Formula; Space group; System; Functional; Remark; Result; experimental value
SbSeF; P3m1, trigonal; F monovacancy; r²SCAN+rVV10 with HSE06 band edges; The perfect crystal gains by a distortion that a defect or a carrier set off in another calculation, so it is probably unstable at 0 K, and these numbers are for the undistorted form; "(+1/0) level relative to the valence band maximum 1.21 eV; (+1/0) level's depth below the conduction band minimum 0.00 eV"; -
NbSn2; Fddd, orthorhombic; -; SevenNet-0 (machine-learned potential); -; average volume per atom 22.8 Å^3/atom; volume = 22.12 Å³/atom (diffraction)
barium zinc oxysulfide; P6_3mc, hexagonal; -; r²SCAN; -; E_form -2.01 eV/atom; -
Ti0.49Ta0.23Ge0.2Nb0.08O2.155 glass; -; -; r²SCAN+rVV10; "a learned potential made the glass; this method failed its lab check; its conductivities tend to be low"; "AF thermal conductivity at 300 K 0.834 W m⁻¹ K⁻¹; thermal diffusivity α at 300 K 0.362 mm²/s"; -
Nb2Pd9Au; P4/mmm, tetragonal; -; r²SCAN; -; "plasma energy ħω_p 2.97 eV; √⟨v_F²⟩ 4.67 ×10⁵ m/s; λ × ρ_0 29.4 ×10⁻¹⁶ Ω m²; lowest Drude plasma frequency 2.03 eV; largest principal value of ω_p 3.34 eV; product of bulk resistivity and mean free path (ρ_0λ) along the optimal axis 23.2 ×10⁻¹⁶ Ω m²"; -
NaDyS2; R-3m, rhombohedral; -2% biaxial strain in the (11-20) plane; MACE-MPA-0 (machine-learned potential); -; average volume per atom 22.5 Å^3/atom; -
Y2ScZr3N6; C2/m, monoclinic; neutral N interstitial, 36-atom cell; r²SCAN; -; largest displacement magnitude among host-lattice atoms 0.593 angstrom; -
(101) CuRhSiS4 surface; Imma, orthorhombic; top layer Cu, then 3 S; r²SCAN; -; workfunction 6.20 eV; -
ZrGe on top of AlGaN2(0001); -; -; r²SCAN with HSE06 band edges; this method failed its lab check; "n-type SBH 0.56 eV; p-type SBH 3.62 eV"; -
Mg4Ni5Sb4; R3m, rhombohedral; -; r²SCAN; -; resistivity–mean free path product along the worst axis 24.4 ×10⁻¹⁶ Ω m²; -
Li2CrCl4; C2/c, monoclinic; -; r²SCAN+U; -; mass-specific isochoric heat capacity at 298 K 0.771 J/(g K); -
Hf3Pd4As4; Pm; -; HSE06+SOC; -; "undoped electrical conductivity normalised by relaxation time τ (third principal axis, 300 K) 9.9 ×10¹⁸ per Ω m s; undoped electrical conductivity normalised by relaxation time τ (third principal axis, 600 K) 11 ×10¹⁸ per Ω m s; undoped electrical conductivity normalised by relaxation time τ (third principal axis, 900 K) 12 ×10¹⁸ per Ω m s"; -
MgZr4Cu; P4/mmm, tetragonal; -; r²SCAN; -; bulk modulus 82 GPa; -
Fe2RhIr6; P-1; -; r²SCAN; metallic, and in good metals electrons carry most of the heat; "ratio of bulk modulus to shear modulus 2.01; speed of longitudinal sound waves 5.23 km/s; transverse speed of sound 2.86 km/s; Debye sound velocity v_D 3.19 km/s; Debye temperature (Θ_D) 396 K; theoretical minimum κ_L 1.1 W m⁻¹ K⁻¹"; -
HfAg2; P6/mmm, hexagonal; -; optB86b-vdW; -; lowest optical phonon frequency at Γ (imaginary shown as negative) 50.04 cm-1; -
ThCr2Si2-type BaRh2As2; -; -; r²SCAN; -; "vib. free energy (50 K) 27 meV atom⁻¹; vib. free energy (100 K) 22 meV atom⁻¹; vib. free energy (200 K) -1 meV atom⁻¹; vib. free energy (298 K) -34 meV atom⁻¹; vib. free energy (600 K) -180 meV atom⁻¹; vib. free energy (1000 K) -433 meV atom⁻¹"; -